Simulation summary

With HSE06 + spin-orbit coupling, we obtain for a HgCdSe (50% Hg)/AlGaSb (37.5% Al) heterostructure on a (110) GaSb substrate a valence band offset (Hg0.5Cd0.5Se relative to Al0.375Ga0.625Sb) of -0.927 eV, a calculated E_g(Hg0.5Cd0.5Se) of 0.515 eV and a calculated E_g(Al0.375Ga0.625Sb) of 1.047 eV. Calculations on vanadium-site nickel in Sr2VN3 in C2/c (growth conditions giving the lowest defect formation energy) with r²SCAN with HSE06 band edges (remark: further charges may be stable) yield an energy of defect formation with the Fermi level at the gap centre of 2.55 eV. Calculations on a tetragonal LaOF(100)/fcc Ni(110) stack with r²SCAN+rVV10 (remark: this method missed its lab check) yield a film ε_∞,zz (z along the surface normal) of 3.55. With r²SCAN+D3(BJ), we obtain for Hg3Ga3Te2SeI3 in P31m an orientationally averaged effective hole mass (harmonic average) of 0.339 m₀, a highest Γ-point phonon frequency of the simulation cell of 256.1 1/cm and a ΔE_mix vs. P3m1 HgGaTeI and P3m1 HgGaSeI of -0.909 meV/atom. Calculations on Rb2MnHgCl6 (100) in Fm-3m (thickness t = 10.8 Å) with DFT (r2SCAN) (remark: not the ground state) yield a CBM depth below vacuum of 4.92 eV. With DFT (r2SCAN), we obtain for La2Ir2Cu in C2/c a ρλ along the worst axis of 26.9 ×10⁻¹⁶ Ω m². With DFT (r2SCAN), we obtain for Mg2ZnO3 (100) in P4/nmm (thickness t = 9.0 Å) a CBM depth below vacuum of 3.16 eV. With DFT (r2SCAN), we obtain for TiMnFeGe in F-43m a lightness in the CIE L*a*b* color space of 78, a CIE a* of 1, a CIE b* of 5 and a CIELAB chroma C* of 5. With DFT (r2SCAN), we obtain for V6MnSi (321) in Pm-3 a surface energy of 2.70 J/m^2. With r²SCAN with HSE06 band edges, we obtain for cadmium-site lithium in Ag3BiCd2O6 in C2/m (μ_i fixed by the host's decomposition phases) (remark: further charges may be stable) an E_form at the VBM (q = -1) of 1.61 eV. With r²SCAN+U, we obtain for CrMoO4 in I41md a stiffness coefficient c11 of 457 GPa, a stiffness coefficient c12 of 46.9 GPa, a stiffness coefficient c13 of 159 GPa, a stiffness coefficient c33 of 400 GPa, a stiffness coefficient c44 of 126 GPa and a stiffness coefficient c66 of 52.4 GPa. Calculations on a fcc Cu(111)/C54 RuAl2(111) stack with r²SCAN+rVV10 yield a shortest nearest-neighbor distance across the interface of 2.29 Å and a dipole-induced potential shift at the interface of 0.55 eV. Calculations on amorphous Ge23Se68Te9 with r²SCAN+rVV10 (remark: a learned potential made the glass; this method failed its lab check; its conductivities tend to be low) yield a harmonic (Allen-Feldman) thermal conductivity at 600 K of 0.132 W/m-K. Calculations on FeCo8 in I4/mmm with DFT (r2SCAN) yield a highest magnetic moment on any atom of 2.93 Bohr magnetons, a magnetic polarization J of 2.07 T, a spin polarization ratio at the Fermi energy (absolute value) of 59 % and a lowest energy among non-FM spin configurations, referenced to FM of 175 meV per magnetic atom. With DFT (r2SCAN), we obtain for Na3MnIn3S8 in R-3m an absolute value of eQV_zz/h at the manganese nucleus of 3.14 MHz, a highest-frequency Mn NQR line of 0.942 MHz, a principal component of the electric field gradient at the indium site of 2.83 ×10²¹ V/m², a quadrupole asymmetry parameter for indium of 0.03, an absolute value of eQV_zz/h at the indium nucleus of 52.8 MHz and a highest-frequency In NQR line of 8.80 MHz. Experiment gives NbO2 (I41/a) a bulk modulus of 236 GPa (distorted rutile (alpha), single crystal, ultrasonic measurements). With revPBE+D3, we obtain for alpha-NbO2 in I41/a a B_0 of 220 GPa. With r²SCAN+rVV10 shifted to the HSE06 gap, we obtain for LaAgSe2 in P212121 a calculated absorption threshold measured from the band-gap energy of 0.31 eV, a direct optical absorption onset E_onset at 10 μm⁻¹ of 3.01 eV, an absorption coefficient at 589 nm from direct transitions of 0.00 per μm and a limiting efficiency of a 0.5-micrometre-thick solar cell based on the direct absorption spectrum of 8.8 %. Calculations on an InAs/AlAsSb (62.5% Sb) heterostructure on a (001) AlSb substrate with HSE06 + spin-orbit coupling yield a conduction band offset (AlAs0.375Sb0.625 relative to InAs) of 1.13 eV, a valence band offset (InAs relative to AlAs0.375Sb0.625) of -0.0598 eV, a calculated E_g(InAs) of 0.175 eV and a calculated E_g(AlAs0.375Sb0.625) of 1.25 eV. In the lab, TiTe2 (P-3m1) shows a density of 6.24 g/cm³. Calculations on 1T-TiTe2 in P-3m1 with optB86b-vdW yield a ρ of 6.34 g/cm³, an energy above the lowest-energy combination of other phases of -28 meV/atom and a N(E_F) of 0.50 per eV per atom. Calculations on a neutral Se vacancy (next to 3 Hf) in a sheet of Hf2ZrSe6 (27-atom cell) with DFT (r2SCAN) yield a thickness between the outermost atoms of 3.311 Å, an average outward displacement of the defect's nearest neighbors of 0.339 Å and a maximum host-atom displacement of 0.341 Å. With DFT (r2SCAN), we obtain for SrLa2SnO6 in P21/c a unit-cell edge length a of 9.192 Å, a b-axis length of 5.665 Å and a lattice parameter c of 6.019 Å. With hybrid DFT (HSE06), we obtain for Cs3MnCl7 in P4/mbm a calculated bandgap energy of 1.85 eV. Calculations on MgPt2Ga2 in Pmmn with DFT (r2SCAN) yield a D(E_F) with spin-orbit interaction of 0.32 per eV per atom. Calculations on ordered Hf0.5Ti0.5Si in Pmn21 with DFT (r2SCAN) yield a principal component of the electric field gradient at the hafnium site of -6.74 ×10²¹ V/m², a quadrupole asymmetry parameter for hafnium of 0.16, an absolute value of eQV_zz/h at the hafnium nucleus of 549 MHz, a highest-frequency Hf NQR line of 117 MHz, a principal component of the electric field gradient at the titanium site of -1.13 ×10²¹ V/m² and a quadrupole asymmetry parameter for titanium of 0.02.